Computed values

Formula & Symmetry & System & Functional & Remark & Average volume per atom [Å³ per atom] & expt. \\
\hline
Y2RuZn & P4/mmm & - & DFT-r2SCAN & - & 21 & - \\
trigonal YScGaN3 & No. 156 & - & DFT-PBEsol & - & 12 & - \\
tetragonal CoAg6Al & No. 123 & (001) in-plane biaxial strain of +2.25% & DFT-PBEsol & - & 16 & - \\
hexagonal K3SmSi2O7 & No. 193 & - & DFT-r2SCAN & - & 16 & - \\
tetragonal CmSbS & No. 129 & - & DFT-r2SCAN & - & 25 & - \\
monoclinic InGaAlSbP4 & No. 6 & - & DFT-HSE06 & - & 23 & - \\
tetragonal La4CuZn & No. 123 & - & PET-OMAD-S (machine-learned potential) & doubtful: it relaxed to a cell whose proportions differ from the given one's by over 8% & 27 & - \\
rhombohedral FeB2 & No. 166 & - & DFT-PBEsol & - & 7 & FeB2 (P6/mmm): volume = 8.12 Å³/atom (diffraction) \\
tetragonal Nb8Rh23Ir & No. 123 & - & DFT-r2SCAN & - & 14 & - \\
orthorhombic NaCa2ReN4 & No. 31 & - & DFT-r2SCAN & - & 16 & - \\
orthorhombic Cs2AgICl4 & No. 74 & - & r2SCAN+rVV10 & - & 37 & - \\
GeWTe3 & P4/nmm & - & r2SCAN+rVV10 & - & 26 & - \\
orthorhombic ScFeIn2 & No. 63 & - & DFT-r2SCAN & - & 20 & - \\
orthorhombic FrTlMnF5 & No. 47 & - & DFT-HSE06 & - & 22 & - \\
ternary skutterudite Rh2Ge3S3 & R-3 & - & DFT-r2SCAN & - & 18 & - \\
tetragonal Ir5In2Sn5 & No. 107 & - & DFT-r2SCAN & - & 20 & - \\